| compound | conventional cell volume, measured |
|---|---|
| C4H6Cl2N2OV (P-1, Z = 2, 120 K, diffraction) | 440.3 Å³, or 13.76 Å³ per atom |